[DFT (r2SCAN)] Sc5Mo2 in I4/mmm (remark: the magnetic order is undecided): net magnetic moment μ = 0.00 μ_B/atom
[r2SCAN+rVV10] ZnTe(110)/BaS(100): ideal work of separation = 0.32 J/m2, closest atomic contact across the interface = 2.35 angstrom, interface dipole Δ = 1.34 eV
[DFT (r2SCAN)] Ca₃VN₃ in Cmcm, no. 63, at a temperature of 300 K: median phonon mean free path for heat conduction = 40 nm, median speed of heat-carrying phonons = 3.9 km s⁻¹, median lifetime of heat-carrying phonons = 7.4 ps
[DFT (r2SCAN)] Sr2ZrF8 in I-42m: energy above the hull (EAH) = 62 meV atom⁻¹, cohesive energy (E_coh) = 5.62 eV atom⁻¹, theoretical density = 4.05 g/cm^3
[r2SCAN+rVV10] NaLaBr₄ in P2/c, no. 13: dNN(La–Br) = 2.86 angstrom, dNN(Na–Br) = 2.89 angstrom
[DFT (r2SCAN)] PbAmF₇ in P2₁, no. 4: dNN(Pb–F) = 2.07 angstrom, dNN(Am–F) = 2.26 angstrom
[DFT (r2SCAN)] Ho₂Cr₂C₃ in C2/m, no. 12: elastic modulus c46 = 18.9 GPa
[r2SCAN+rVV10] Na₂Se₂ in P6₃/mmc, no. 194: Na phonon band center = 155 cm^-1, Se phonon band center = 113 cm^-1
[r2SCAN+rVV10] InAs(100)/CaGa₂As₂(11-20): ideal work of separation = 0.867 J/m2, closest atomic contact across the interface = 2.60 angstrom, interface dipole Δ = 0.415 eV
[DFT (r2SCAN)] La3Y2 in R-3m: log-log slope of magnetic moment versus volume = 1.59, modulus of hydrostatic compression = 28.1 GPa
[DFT (r2SCAN)] NaLi4AuO4 in C2/m: calculated smallest same-k valence-to-conduction gap with SOC = 2.15 eV
[PBEsol + spin-orbit coupling] NbW₅ in Cmmm, no. 65: critical temperature for superconductivity with Coulomb parameter μ* = 0.10 = 0.00 K, critical temperature for superconductivity with Coulomb parameter μ* = 0.16 = 0.00 K
[r2SCAN+rVV10] C₁₂H₁₀AgN₃O₅ in C2, no. 5: formation energy from the elements = -0.14 eV atom⁻¹
[DFT (r2SCAN)] Mg₈RuSn₂ in Immm, no. 71: elastic modulus c11 = 113 GPa, elastic modulus c12 = 37.9 GPa, elastic modulus c13 = 10.6 GPa, elastic modulus c22 = 66.7 GPa, elastic modulus c23 = 46.3 GPa
[DFT (r2SCAN)] Ca₂IrAgC in P4/mmm, no. 123: formation energy from the elements = -0.35 eV atom⁻¹
[hybrid DFT (HSE06)] MgY4Zn2Al in R-3m, La substituting for Y (14-fold site), 1 in 16: N(E) within ~0.4 eV of EF = 0.660 states/eV per atom
[HSE06+D3] B₄C in Cm, no. 8: characteristic Debye temperature Θ = 1560 K [experimental value: B4C (R-3m): Debye temperature = 1480 K (polycrystal, from elastic constants, ultrasonic pulse-echo overlap)]
[r2SCAN+rVV10] Hf₄AsTe₅ in C2/m, no. 12: mean atomic volume = 26.6 Å^3/atom
[PET-MAD-S 1.6 (machine-learned potential)] Heusler LiAg₂In in Fm-3m, no. 225: mean atomic volume = 17.9 Å^3/atom [experimental value: volume = 17.72 Å³/atom (diffraction)]
[DFT (r2SCAN)] CuSb₃(PO₄)₆ in R3, no. 146, at a temperature of 600 K: cutoff frequency for 50% of the phonon heat transport in 100 nm grains = 63 cm^-1, cutoff frequency for 90% of the phonon heat transport in 100 nm grains = 277 cm^-1
[DFT (r2SCAN)] Ti₃InH in Pm-3m, no. 221: mean atomic volume = 14.6 Å^3/atom
[r2SCAN+rVV10 with HSE06 band edges] PrMg₂(110) deposited on K₂Se₃(100) (remark: this method failed a lab check: a barrier's change between two metals on one substrate; 4f levels left out): n-SBH = 0.99 eV, p-SBH = 0.50 eV
[r2SCAN+U] BiCu3Cr4O12 in Im-3: elastic modulus c11 = 403 GPa, elastic modulus c12 = 136 GPa, elastic modulus c44 = 109 GPa
[DFT (r2SCAN)] anti-ThCr2Si2-type Gd₂BiO₂: magnitude of the Bi quadrupole coupling constant = 820 MHz, highest nuclear quadrupole resonance frequency of bismuth = 137 MHz, EFG Vzz (O) = 0.84 ×10²¹ V/m², (Vxx − Vyy)/Vzz at the O site = 0.03, magnitude of the O quadrupole coupling constant = 0.522 MHz, highest nuclear quadrupole resonance frequency of oxygen = 0.157 MHz